{"compound": "hexagonal gadolinium cobalt aluminum germanide (Gd3CoAl3Ge2)", "space_group": "P-62m", "method": "r²SCAN", "distance to the convex hull [meV atom⁻¹]": 0.0, "cohesion energy [eV/atom]": 4.65, "N(EF) [per eV per atom]": 0.23, "γ_band [mJ/(mol K²)]": 4.95, "ρ_calc [g/cm^3]": 7.12}
{"compound": "tetragonal samarium silver germanide (SmAg2Ge2)", "space_group": "I4/mmm", "method": "r²SCAN", "distance to the convex hull [meV atom⁻¹]": 0.0, "N(EF) [per eV per atom]": 0.20, "γ_band [mJ/(mol K²)]": 2.35, "ρ_calc [g/cm^3]": 8.51}
{"compound": "tetragonal zirconium niobium carbide (Zr4NbC4)", "space_group": "I4/m", "method": "r²SCAN", "distance to the convex hull [meV atom⁻¹]": 64, "cohesion energy [eV/atom]": 7.48, "N(EF) [per eV per atom]": 0.48, "γ_band [mJ/(mol K²)]": 10.08, "ρ_calc [g/cm^3]": 6.62}
{"compound": "tetragonal hafnium iron antimonide (Hf5FeSb2)", "space_group": "I4/mcm", "method": "r²SCAN", "distance to the convex hull [meV atom⁻¹]": 18, "cohesion energy [eV/atom]": 5.64, "N(EF) [per eV per atom]": 0.74, "γ_band [mJ/(mol K²)]": 14.08, "ρ_calc [g/cm^3]": 12.07, "E_form (SOC) [eV/atom]": -0.445}
{"compound": "Y2MnPt9", "space_group": "P4/mmm", "method": "r²SCAN", "distance to the convex hull [meV atom⁻¹]": 21, "cohesion energy [eV/atom]": 6.07, "N(EF) [per eV per atom]": 0.78, "γ_band [mJ/(mol K²)]": 22.1, "ρ_calc [g/cm^3]": 16.7, "E_form (SOC) [eV/atom]": -0.817}
{"compound": "tetragonal Sr2Pd4Ge3Bi", "space_group": "P-4m2", "method": "r²SCAN", "distance to the convex hull [meV atom⁻¹]": 60, "cohesion energy [eV/atom]": 4.06, "N(EF) [per eV per atom]": 0.45, "γ_band [mJ/(mol K²)]": 10.6, "ρ_calc [g/cm^3]": 8.06, "E_form (SOC) [eV/atom]": -0.652}
{"compound": "tetragonal Ba-Cu-Zn-Ga compound Ba2CuZn3Ga4", "space_group": "P-4m2", "method": "r²SCAN", "distance to the convex hull [meV atom⁻¹]": 69, "cohesion energy [eV/atom]": 2.71, "N(EF) [per eV per atom]": 0.49, "γ_band [mJ/(mol K²)]": 11.6, "ρ_calc [g/cm^3]": 6.25}
{"compound": "cubic Laves phase PbAu2", "experiment": "formation enthalpy -9.29 kJ/mol, or -0.0321 eV per atom (at 298 K, by solution calorimetry in liquid lead); PbAu2 (Pbcn): Sommerfeld coefficient 2.199 mJ/(mol K²) (from 1.3 to 2.5 K, by heat capacity, on a single crystal)", "method": "r²SCAN", "distance to the convex hull [meV atom⁻¹]": 14, "cohesion energy [eV/atom]": 3.28, "N(EF) [per eV per atom]": 0.18, "γ_band [mJ/(mol K²)]": 1.26, "ρ_calc [g/cm^3]": 15.35, "E_form (SOC) [eV/atom]": -0.007}
{"compound": "trigonal potassium silver chromium fluoride (K3Ag2CrF9)", "space_group": "P-3m1", "method": "r2SCAN+U", "distance to the convex hull [meV atom⁻¹]": 22, "N(EF) [per eV per atom]": 0.19, "γ_band [mJ/(mol K²)]": 6.6, "ρ_calc [g/cm^3]": 3.93}
{"compound": "tetragonal Co2TmB2C", "space_group": "I4/mmm", "method": "r²SCAN", "distance to the convex hull [meV atom⁻¹]": 22, "N(EF) [per eV per atom]": 0.44, "γ_band [mJ/(mol K²)]": 6.24, "ρ_calc [g/cm^3]": 8.47, "μ_net without 4f moments [μB per formula unit]": 0.00}
{"compound": "Ca3Au4Ge2", "space_group": "C2/m", "method": "r²SCAN", "distance to the convex hull [meV atom⁻¹]": 40, "cohesion energy [eV/atom]": 3.82, "N(EF) [per eV per atom]": 0.44, "γ_band [mJ/(mol K²)]": 9.36, "ρ_calc [g/cm^3]": 8.92, "E_form (SOC) [eV/atom]": -0.754}
{"compound": "Yb2CdSb2", "space_group": "Cmc21", "method": "r2SCAN+rVV10", "distance to the convex hull [meV atom⁻¹]": 16, "cohesion energy [eV/atom]": 3.20, "N(EF) [per eV per atom]": 0.25, "γ_band [mJ/(mol K²)]": 2.95, "ρ_calc [g/cm^3]": 8.41, "E_form (SOC) [eV/atom]": -0.897}
{"compound": "Rh2Al8Ge", "space_group": "C2/m", "method": "r²SCAN", "distance to the convex hull [meV atom⁻¹]": 80, "cohesion energy [eV/atom]": 4.39, "N(EF) [per eV per atom]": 0.25, "γ_band [mJ/(mol K²)]": 6.6, "ρ_calc [g/cm^3]": 4.82}
{"compound": "W2B", "space_group": "I4/mcm", "experiment": "Sommerfeld coefficient 5.19 mJ/(mol K²), density 17.13 g/cm³ (X-ray density), formation enthalpy -87 kJ/mol (single crystal)", "method": "r²SCAN", "distance to the convex hull [meV atom⁻¹]": 0.0, "cohesion energy [eV/atom]": 7.64, "N(EF) [per eV per atom]": 0.54, "γ_band [mJ/(mol K²)]": 3.81, "ρ_calc [g/cm^3]": 17.09, "E_form (SOC) [eV/atom]": -0.259}
{"compound": "V4CNS2", "space_group": "P-3m1", "method": "r²SCAN", "distance to the convex hull [meV atom⁻¹]": 158, "cohesion energy [eV/atom]": 5.62, "N(EF) [per eV per atom]": 0.94, "γ_band [mJ/(mol K²)]": 17.68, "ρ_calc [g/cm^3]": 5.30}
{"compound": "tetragonal iron cobalt gold nitride (FeCo2AuN)", "space_group": "P4/mmm", "method": "r²SCAN", "distance to the convex hull [meV atom⁻¹]": 62, "cohesion energy [eV/atom]": 4.49, "N(EF) [per eV per atom]": 0.56, "γ_band [mJ/(mol K²)]": 6.55, "ρ_calc [g/cm^3]": 11.25, "E_form (SOC) [eV/atom]": -0.038}